First-principles data

Within r²SCAN with HSE06 band edges, Si on N's site in YSi3N5 (P212121) (site 4a at 0.18 0.7 0.7) (remark: further charges may be stable) is found to have a zero-phonon line (ZPL) for hole capture at q = -1 of 2.72 eV, a relaxation energy for hole capture in charge state -1 of 0.70 eV, a mean phonon energy Eph for capture of a hole by the -1 charge state of 62 meV, an emission maximum assuming radiative hole capture by a center of charge -1 of 2.02 eV and a PL FWHM (300 K, hole capture, initial charge -1) of 0.54 eV.
hexagonal LaIr₆Si₄ (P6̄m2) was studied in r2SCAN, where its shortest Ir–Si bond length equals 2.42 Å and its shortest La–Si bond length equals 3.11 Å.
Within MACE-MPA-0 (machine-learned potential), monoclinic Au₂ZnSnSeTe₃ (Cm) is found to have a formation enthalpy of -0.21 eV atom⁻¹.
Within r²SCAN+rVV10 with HSE06 band edges, Sb on Sn's site in Al4SnSe7 (Pc) (remark: further charges may be stable) is found to have a (+/−) level relative to the valence band maximum of 1.91 eV, a (+/−) level's depth below the conduction band minimum of 1.30 eV, a (−/3−) level relative to the valence band maximum of 2.72 eV and a (−/3−) level's depth below the conduction band minimum of 0.49 eV.
Within r²SCAN+D3(BJ), rhombohedral GeBi₆Te₁₀ (R3̄m) is found to have a formation enthalpy of -0.24 eV atom⁻¹. Experimentally, GeBi6Te10 (R-3m) has a formation enthalpy of -312.8 kJ/mol (powder, 298 K, EMF of concentration cells).
Within r²SCAN with HSE06 band edges, P_Si in pseudocubic Si₃P₄ (P4̄3m) (remark: further charges may be stable) is found to have a (+/0) level relative to the valence band maximum of 0.97 eV and a donor ionization energy (+/0) of 0.04 eV.
Sn₀.₇₂W₀.₁₈Si₀.₁O₂.₁₈ glass was studied in r²SCAN+rVV10 (remark: a learned potential made the glass; this method failed its lab check; its conductivities tend to be low), where its thermal conductivity at 100 K from Allen-Feldman theory equals 0.362 W/(m K), its thermal conductivity at 150 K from Allen-Feldman theory equals 0.474 W/(m K), its thermal conductivity at 200 K from Allen-Feldman theory equals 0.549 W/(m K), its thermal conductivity at 250 K from Allen-Feldman theory equals 0.602 W/(m K), its thermal conductivity at 400 K from Allen-Feldman theory equals 0.687 W/(m K) and its thermal conductivity at 500 K from Allen-Feldman theory equals 0.714 W/(m K).
Within r2SCAN, V3Fe5 (Cmmm) is found to have a slope of ln(magnetic moment) vs. ln(volume) of 1.64 and a bulk modulus under hydrostatic loading of 141 GPa.
Within r²SCAN+U, FeTiO3 (P1) is found to have a mh* (30° from a*) of 13 m₀ and a hole eff. mass (17° from ab-plane normal) of 32 m₀.
Within r2SCAN, CaLa2Pd4Ga2 (C2/m) is found to have a ħω_p of 3.45 eV, a r.m.s. Fermi speed of 4.02 ×10⁵ m/s, a product of electrical resistivity ρ and carrier mean free path λ of 18.2 ×10⁻¹⁶ Ω m², a minimum plasma frequency of 2.60 eV, a largest principal plasma frequency of 4.39 eV and a ρλ along the most favorable axis of 12.4 ×10⁻¹⁶ Ω m².
tetragonal NiIr₄Ga₃ (I4/mmm) was studied in r2SCAN, where its ρ_calc equals 15.9 g cm⁻³.
tetragonal ReNi (P4/mmm) was studied in r2SCAN, where its bulk modulus B0 equals 308 GPa.
Within r²SCAN+rVV10 shifted to the HSE06 gap, orthorhombic Sr₃As₂O (Pbam) is found to have a calculated excess of the optical onset over the energy gap of 0.40 eV, a lowest photon energy with direct absorption coefficient α_dir ≥ 10 μm⁻¹ of 3.20 eV, a linear absorption coefficient (direct transitions, 589 nm) of 8.1 per μm and an ideal PCE at 0.5 μm absorber thickness (direct transitions only) of 21.4 %.
Within r²SCAN+rVV10, In₀.₄₇Sn₀.₃Zr₀.₂₃O₁.₇₆₅ glass (remark: a learned potential made the glass) is found to have an optical relative permittivity ε_opt of 4.44 and a static relative permittivity of 17.5.
hexagonal PtS₂ (P6₃mc) (evaluated at temperature T = 600 K) was studied in r²SCAN+rVV10, where its median MFP of heat-carrying phonons equals 120 nm, its κ-weighted median phonon speed equals 3.0 km/s and its τ_median of heat-conducting phonons equals 28 ps.
A randomly substituted solid solution of Nb₀.₇₅Ta₀.₂₅As (I4₁md) was studied in r2SCAN, where its energy of mixing equals -1.1 meV per atom, its regular-solution interaction parameter equals -0.012 eV per shared site, its ρ_calc equals 9.00 g cm⁻³ and its excess volume relative to Vegard's law equals 0.0 %.